{"compound": "Se6U2V", "space_group": "C2/m", "method": "r²SCAN+rVV10", "DOS at EF with SOC [per eV per atom]": 0.27}
{"compound": "CuAu5In2", "space_group": "Pmm2", "method": "DFT-r2SCAN", "crystallographic density Dx [g cm⁻³]": 14.90, "mean nearest-neighbor separation [angstrom]": 2.844, "unit-cell edge length a [angstrom]": 4.626, "b lattice parameter [angstrom]": 6.003, "lattice parameter c [angstrom]": 5.127, "mean bond length between the Cu site and its 12 nearest neighbours [angstrom]": 2.905}
{"compound": "Au4ScGa3O8", "space_group": "P63/mmc", "system": "temperature: 300, grain: 50", "method": "Boltzmann equation in PET-MAD, on a structure that the potential relaxed and DFT didn't", "isotropic average of the lattice thermal conductivity κl at room temperature from MLP-based BTE calculations [W/mK]": 12.62, "highest principal lattice thermal conductivity at room temperature from the Peierls–Boltzmann equation with a machine-learned force field [W/mK]": 18.70, "smallest eigenvalue of κ_lat (ML potential, phonon BTE, T = 300 K) [W/mK]": 9.58, "κL,max/κL,min at room temperature (MLIP, BTE)": 1.95, "directionally averaged lattice thermal conductivity κL of the isotopically pure crystal at room temperature from the phonon BTE with an ML potential [W/mK]": 12.81, "mean frequency-normalised phonon linewidth at room temperature from MLIP-based Boltzmann transport [%]": 1.87}
{"compound": "MnO6PoSb", "space_group": "Cc", "method": "r²SCAN+U", "energy above hull (E_hull) [meV/atom]": 25, "crystallographic density Dx [g cm⁻³]": 7.07, "formation energy E_f calculated with spin–orbit coupling (SOC) [eV atom⁻¹]": -1.509}
{"compound": "La2Ni3IrGe4", "space_group": "P4mm", "method": "DFT-r2SCAN", "DOS at EF with SOC [per eV per atom]": 0.60}
{"compound": "Bi6O18TeTi3", "space_group": "P1", "system": "Ti monovacancy, site 1a at 0.36 0.04 0.78", "method": "r²SCAN with HSE06 band edges", "unpaired electron count at charge +2": 0.00, "unpaired electron count at charge +1": 1, "unpaired electron count at charge 0": 2, "unpaired electron count at charge -1": 1, "unpaired electron count at charge -2": 0.00, "unpaired electron count at charge -4": 0.00}
{"compound": "F6PdSr", "space_group": "R-3", "system": "electrons", "method": "r²SCAN with spin–orbit coupling", "remark": "The electrons are so heavy that they may hop rather than move in bands, which the calculation assumes", "Seebeck coefficient at 600 K and a carrier concentration of 1e+18 cm⁻³ [μV/K]": -842, "Seebeck coefficient at 600 K and a carrier concentration of 1e+19 cm⁻³ [μV/K]": -643, "Seebeck coefficient at 600 K and a carrier concentration of 1e+20 cm⁻³ [μV/K]": -445, "Seebeck coefficient at 600 K and a carrier concentration of 1e+21 cm⁻³ [μV/K]": -246}
{"compound": "ordered BeTe0.6Se0.4", "space_group": "I-4m2", "method": "r²SCAN+rVV10", "crystallographic density Dx [g cm⁻³]": 4.82, "E_hull (compound itself excluded from the hull) [meV/atom]": 34, "E_coh [eV atom⁻¹]": 3.86}
{"compound": "CsNO3", "space_group": "P31", "method": "MACE-MPA-0 (a learned potential that was trained on PBE), at its own relaxed structure and not DFT's", "V/N [Å³/atom]": 19, "experimental value": "volume 17.70 Å³/atom (diffraction)"}
{"compound": "InPt4Rh", "space_group": "C2/m", "method": "DFT-r2SCAN", "L*": 86, "CIELAB a*": 0.00, "yellowness (b*)": 3, "C* (CIELAB color)": 3}
{"compound": "AgCuLaSr", "space_group": "F-43m", "method": "WC", "density of states within about 0.2 eV of the Fermi energy [states/eV per atom]": 0.799, "mean Fermi velocity ⟨vF⟩ [10⁵ m/s]": 3.995}
{"compound": "La3As2O", "space_group": "Immm", "method": "DFT-PBEsol", "bulk modulus B [GPa]": 82}